Computed values

Formula, Symmetry, Case, Functional, Remark, Result, measured
Cd2Mg3S2Te3, R3m, -1% biaxial strain in the (0001) plane, r2SCAN meta-GGA, without LO-TO splitting, highest optical phonon frequency at Γ 313 1/cm, -
NaTcBr5, C2/c, -, r2SCAN+rVV10, -, conduction-band effective mass 1.50 m_0, -
Zr5In3Ga, P63/mcm, -, r2SCAN meta-GGA, -, density of states at the Fermi energy 0.70 per eV per atom, -
MgAgGa, P-62m, -, r2SCAN meta-GGA, -, average atomic basin volume of magnesium from Bader analysis 6.3 Å^3; average atomic basin volume of silver from Bader analysis 25.0 Å^3; average atomic basin volume of gallium from Bader analysis 21.8 Å^3, -
Ge(SO3)2, P21/c, -, r2SCAN meta-GGA, without LO-TO splitting, highest optical phonon frequency at Γ 1003 1/cm, -
Y5AgS4, C2/m, -, r2SCAN meta-GGA, -, C46 -19.0 GPa, -
ScTe(10-10) [P63/mmc] on top of Bi2Se3(0001) [R-3m], -, -, r2SCAN+rVV10 with HSE06 band edges, this method failed a lab check: a barrier's change between two metals on one substrate, barrier height ΦBp 1.24 eV, -
Pt2CuAs, Fm-3m, -, DFT (PBEsol), -, ΔHf -0.07 eV per atom, -
spinel cadmium thioaluminate, -, holes, HSE06 + SOC, -, "S (300 K, doping 1e+18 cm⁻³) 692 uV/K; S (300 K, doping 1e+19 cm⁻³) 493 uV/K; S (300 K, doping 1e+20 cm⁻³) 296 uV/K; S (300 K, doping 1e+21 cm⁻³) 110 uV/K", -
C8H16LiNO, P-1, -, r2SCAN+rVV10, -, energy above hull (E_hull) 214 meV/atom; atomisation energy per atom 4.18 eV per atom; ρ 1.09 g/cm3, -
Cu3AsS4, I-42m, -, r2SCAN meta-GGA, -, B0 82 GPa, -
Sr2GeO4, Fddd, -, r2SCAN meta-GGA, -, "Sr rms displacement from equilibrium along a, ⟨u_a²⟩^(1/2), at 298 K 0.090 angstrom; root-mean-square displacement of strontium atoms along b at 298 K 0.098 angstrom; rms vibrational amplitude of strontium in the c direction at 298 K 0.084 angstrom; Ge rms displacement from equilibrium along a, ⟨u_a²⟩^(1/2), at 298 K 0.074 angstrom; root-mean-square displacement of germanium atoms along b at 298 K 0.085 angstrom; rms vibrational amplitude of germanium in the c direction at 298 K 0.077 angstrom", -
CdS(10-10) [P63mc]/BaS3(100) [P-421m] interface, -, -, r2SCAN+rVV10, -, ideal work of separation (W_sep) 0.932 J m-2; smallest cross-interface atomic separation 2.57 angstrom; interfacial dipole shift 0.345 eV, -
chalcopyrite AgGaS2, I-42d, -, r2SCANh, -, electronic dielectric constant 5.80; frequency of the softest optical mode at the Brillouin-zone center 37 1/cm; maximum zone-center phonon frequency with LO-TO splitting 397 1/cm, electronic permittivity = 5.7 (optical reflectivity)
NiGaSi, F-43m, -, r2SCAN meta-GGA, -, plasma energy 7.73 eV; rms electron group velocity at EF 10.3 ×10⁵ m/s; ρ0 × λ 8.61 ×10⁻¹⁶ Ω m², -
Ti4GaP, P4/mcc, -, r2SCAN meta-GGA, -, resistivity–mean free path product along the worst axis 31.2 ×10⁻¹⁶ Ω m², -
BaLaCuTe3, P21/m, -, r2SCAN+rVV10, -, mean Ba on-site force constant 59 N/m; mean La on-site force constant 102 N/m; mean Cu on-site force constant 35 N/m; mean Te on-site force constant 79 N/m, -
Ba3Rh2RuO9, R3m, -, r2SCAN + SOC, -, magnetocrystalline anisotropy K -1.59 MJ/m³; magnetic anisotropy energy (MAE) -2.1 meV per magnetic atom; net spin magnetization 0.11 T, -
hexagonal perovskite Ba5Ta4O15, -, "Sn_Ta (3-fold site), site fraction 1/4", optB86b-vdW, -, net magnetic moment of the simulation cell (spin only) 1.001 μ_B; largest on-site spin moment 0.278 μ_B, -
CsBa2VCl8, P2/m, -, r2SCAN+U+rVV10, -, electron DOS mass mde 4.2 m_0; effective density of states in the conduction band at 300 K 2.2e+20 cm^-3; gap to the next-higher conduction band in the same spin channel 1.51 eV; energy distance to the bottom of the conduction band of opposite spin 1.19 eV; hole effective mass 9.7 m_0; hole DOS effective mass 5.1 m_0, -
AgMgSn2Se4, P2/m, -, r2SCAN meta-GGA, -, width of the energy range where the principal components of Re ε differ in sign 0.00 eV; interband ε2 averaged over 800–2500 nm 7.0, -
Na5PuO6, C2/m, -, r2SCAN meta-GGA, -, root-mean-square displacement of Na along one axis at 298 K 0.123 angstrom; root-mean-square displacement of Pu along one axis at 298 K 0.067 angstrom; root-mean-square displacement of O along one axis at 298 K 0.090 angstrom, -
Cu3ZnGa, Cmcm, -, r2SCAN meta-GGA, -, Cu-3d N(EF) per eV per Cu atom 0.097; Zn-3d N(EF) per eV per Zn atom 0.011; Ga-4s N(EF) per eV per Ga atom 0.077; Ga-4p N(EF) per eV per Ga atom 0.49, -
Ca2MgAu2In3, Cm, -, r2SCAN meta-GGA, -, electric field gradient Vzz at Mg 0.94 ×10²¹ V/m²; EFG asymmetry (Mg) 0.90; magnitude of CQ(Mg) 4.53 MHz; Mg NQR frequency ν_NQR (highest line) 1.22 MHz, -